Computed values

r²SCAN run on tetragonal VNi₄Al₃ (P4/mmm) finished: E_above_hull = 30 meV/atom, cohesive energy E_c = 4.79 eV per atom, total density of states (TDOS) at E_F = 0.53 per eV per atom, bare electronic specific heat coefficient γ = 10.00 mJ/(mol K²), mass density = 6.41 g/cm^3
r²SCAN run on rhombohedral PrCo₁₂B₆ (R-3m) finished: E_above_hull = 0.0 meV/atom, total density of states (TDOS) at E_F = 0.54 per eV per atom, bare electronic specific heat coefficient γ = 24.3 mJ/(mol K²), mass density = 8.03 g/cm^3, total moment (4f moments not included) = 9.62 μB per formula unit
r²SCAN+U run on Ce2Br5F2 (Cmmm) finished: E_above_hull = 88 meV/atom, total density of states (TDOS) at E_F = 0.92 per eV per atom, bare electronic specific heat coefficient γ = 19.62 mJ/(mol K²), mass density = 3.95 g/cm^3
r²SCAN run on tetragonal LaCrFeP₂ (I-4m2) finished: E_above_hull = 125 meV/atom, cohesive energy E_c = 4.68 eV per atom, total density of states (TDOS) at E_F = 0.28 per eV per atom, bare electronic specific heat coefficient γ = 3.25 mJ/(mol K²), mass density = 6.06 g/cm^3
r²SCAN run on orthorhombic VNiGe (Pnma) finished: E_above_hull = 0.0 meV/atom, cohesive energy E_c = 4.80 eV per atom, total density of states (TDOS) at E_F = 0.15 per eV per atom, bare electronic specific heat coefficient γ = 1.05 mJ/(mol K²), mass density = 7.66 g/cm^3
r²SCAN run on monoclinic CuAu₆Al₃ (P2₁/m) finished: E_above_hull = 64 meV/atom, cohesive energy E_c = 3.76 eV per atom, total density of states (TDOS) at E_F = 0.26 per eV per atom, bare electronic specific heat coefficient γ = 6.1 mJ/(mol K²), mass density = 12.74 g/cm^3, E_form (SOC) = -0.255 eV per atom
r²SCAN+rVV10 run on trigonal Mg₅MnSb₄ (P3m1) finished: vibrational entropy at 50 K = 54 J/(mol K), vibrational entropy at 100 K = 144 J/(mol K), vibrational entropy at 200 K = 283 J/(mol K), vibrational entropy at 298 K = 375 J/(mol K), vibrational entropy at 600 K = 544 J/(mol K), vibrational entropy at 1000 K = 671 J/(mol K)
r²SCAN run on triclinic Au₅In₂Sb₂ (P-1) finished: E_above_hull = 45 meV/atom, cohesive energy E_c = 3.10 eV per atom, total density of states (TDOS) at E_F = 0.36 per eV per atom, bare electronic specific heat coefficient γ = 7.74 mJ/(mol K²), mass density = 11.78 g/cm^3, E_form (SOC) = -0.099 eV per atom
r²SCAN run on orthorhombic La₂PtSn₄ (Amm2) finished: E_above_hull = 18 meV/atom, cohesive energy E_c = 4.64 eV per atom, total density of states (TDOS) at E_F = 0.39 per eV per atom, bare electronic specific heat coefficient γ = 6.44 mJ/(mol K²), mass density = 8.19 g/cm^3, E_form (SOC) = -0.833 eV per atom
PBEsol+DMFT run on trigonal Ti₂PdNi₃Al₂ (P3m1), uniaxial [1-100] strain of +1% finished: Sommerfeld coefficient = 17.672 mJ/(mol K²)
r²SCAN+rVV10 run on orthorhombic Ba₂InBi₂ (Cmc2₁) finished: E_above_hull = 70 meV/atom, cohesive energy E_c = 3.31 eV per atom, total density of states (TDOS) at E_F = 0.37 per eV per atom, bare electronic specific heat coefficient γ = 4.40 mJ/(mol K²), mass density = 6.44 g/cm^3, E_form (SOC) = -0.869 eV per atom
r²SCAN run on monoclinic W₂Fe₃Pt₄ (C2/m) finished: E_above_hull = 93 meV/atom, cohesive energy E_c = 6.04 eV per atom, total density of states (TDOS) at E_F = 0.38 per eV per atom, bare electronic specific heat coefficient γ = 8.10 mJ/(mol K²), mass density = 17.05 g/cm^3, E_form (SOC) = -0.179 eV per atom
r²SCAN+DMFT at 600 K with a fixed double counting run on trigonal Ti₂C (R-3m), double counting: fixed, bands: r2scan, kelvin: 600 finished: magnetic-ion share of the DMFT DOS at the gap edge where that share is smaller (0 if gapless or if a wide band sets the gap) = 0.00 %, electronic heat capacity coefficient by DMFT = 5.79 mJ/(mol K²)
PBEsol run on rock-salt HfC (Fm-3m) finished: coefficient of linear expansion at 300 K averaged over the three principal axes = 5.355 10⁻⁶/K, heat-capacity-weighted average of the mode Grüneisen parameters at 300 K = 1.605, C_p at 300 K = 37.90 J/(mol K), entropy at 298.15 K = 38.84 J/(mol K) [measured: linear thermal expansion coefficient = 6.3 10⁻⁶/K (polycrystal, 298 to 1273 K), heat capacity = 37.4 J/(mol K) (B1), standard entropy = 40.1 J/(mol K) (298 K)]
r²SCAN+rVV10 run on amorphous Hf56Al35Si9 oxide (remark: a learned potential made the glass) finished: phonon entropy S_ph (T = 300 K) = 2.10 k_B per atom, zero-point vibrational energy = 78.3 meV/atom
r²SCAN run on tetragonal Ta₃Nb₄Mn (P4/mmm) finished: E_above_hull = 69 meV/atom, cohesive energy E_c = 6.57 eV per atom, total density of states (TDOS) at E_F = 1.17 per eV per atom, bare electronic specific heat coefficient γ = 22.16 mJ/(mol K²), mass density = 11.54 g/cm^3, E_form (SOC) = 0.031 eV per atom
r²SCAN+rVV10 run on hexagonal LiBrO₄·3H₂O (P6₃mc) finished: vibrational entropy at 50 K = 21 J/(mol K), vibrational entropy at 100 K = 66 J/(mol K), vibrational entropy at 200 K = 159 J/(mol K), vibrational entropy at 298 K = 237 J/(mol K), vibrational entropy at 600 K = 414 J/(mol K), vibrational entropy at 1000 K = 566 J/(mol K)
r²SCAN run on Sc4Ir7P6 (Im-3m) finished: E_above_hull = 56 meV/atom, cohesive energy E_c = 6.13 eV per atom, total density of states (TDOS) at E_F = 0.37 per eV per atom, bare electronic specific heat coefficient γ = 14.8 mJ/(mol K²), mass density = 11.26 g/cm^3, E_form (SOC) = -1.028 eV per atom
PBEsol+DMFT run on cubic HgNi (Pm-3m), in the AuNi lattice finished: Sommerfeld coefficient = 3.162 mJ/(mol K²)
PBEsol+DMFT run on orthorhombic W₂IrRh (Cmmm) finished: Sommerfeld coefficient = 4.076 mJ/(mol K²)
r²SCAN+rVV10 run on rhombohedral Y₂N (R-3m) finished: E_above_hull = 81 meV/atom, cohesive energy E_c = 5.77 eV per atom, total density of states (TDOS) at E_F = 0.34 per eV per atom, bare electronic specific heat coefficient γ = 2.40 mJ/(mol K²), mass density = 5.07 g/cm^3
PBEsol+DMFT run on tetragonal NbCo₃ (I4/mmm), at a pressure of 4.5 GPa finished: Sommerfeld coefficient = 25.648 mJ/(mol K²)
r²SCAN run on orthorhombic Ca₂FePt₂ (Immm) finished: E_above_hull = 49 meV/atom, cohesive energy E_c = 4.77 eV per atom, total density of states (TDOS) at E_F = 0.46 per eV per atom, bare electronic specific heat coefficient γ = 5.35 mJ/(mol K²), mass density = 8.39 g/cm^3, E_form (SOC) = -0.708 eV per atom
r²SCAN run on cubic K₂SiF₆ finished: isochoric molar heat capacity at 50 K = 53.1 J/(mol K), isochoric molar heat capacity at 100 K = 95.4 J/(mol K), isochoric molar heat capacity at 200 K = 148.5 J/(mol K), isochoric molar heat capacity at 298 K = 178.2 J/(mol K), isochoric molar heat capacity at 600 K = 209.7 J/(mol K), isochoric molar heat capacity at 1000 K = 218.7 J/(mol K)
r²SCAN+rVV10 run on a-Ge₄₃Se₃₂Sb₂₅ (remark: a learned potential made the glass) finished: phonon entropy S_ph (T = 300 K) = 4.90 k_B per atom, zero-point vibrational energy = 25.6 meV/atom
PBEsol+DMFT run on Pd3Pt3CoAl2 (Cm) finished: Sommerfeld coefficient = 8.091 mJ/(mol K²)
PBEsol+DMFT run on tetragonal VCo₄Al₅ (P4/mmm), (101) surface, 11.0 Å slab finished: Sommerfeld coefficient = 51.35 mJ/(mol K²)
PBEsol+DMFT run on CoAg3Cu2 (C2/m), (100) surface, 4.1 Å film finished: Sommerfeld coefficient = 61.56 mJ/(mol K²)
r²SCAN run on cubic Pd₂AgSn (Fm-3m) finished: E_above_hull = 18 meV/atom, cohesive energy E_c = 3.96 eV per atom, total density of states (TDOS) at E_F = 0.36 per eV per atom, bare electronic specific heat coefficient γ = 3.40 mJ/(mol K²), mass density = 10.92 g/cm^3, E_form (SOC) = -0.373 eV per atom
r²SCAN run on orthorhombic Mg₅Au₆Ga (Immm) finished: E_above_hull = 19 meV/atom, cohesive energy E_c = 3.19 eV per atom, total density of states (TDOS) at E_F = 0.26 per eV per atom, bare electronic specific heat coefficient γ = 7.2 mJ/(mol K²), mass density = 10.96 g/cm^3, E_form (SOC) = -0.541 eV per atom
PBEsol+DMFT run on YCo2P2 (P4/nmm), (100) surface, 5.8 Å film finished: Sommerfeld coefficient = 24.655 mJ/(mol K²)
PBEsol+DMFT run on orthorhombic Hf₂FeSi (Cmcm) finished: Sommerfeld coefficient = 7.592 mJ/(mol K²)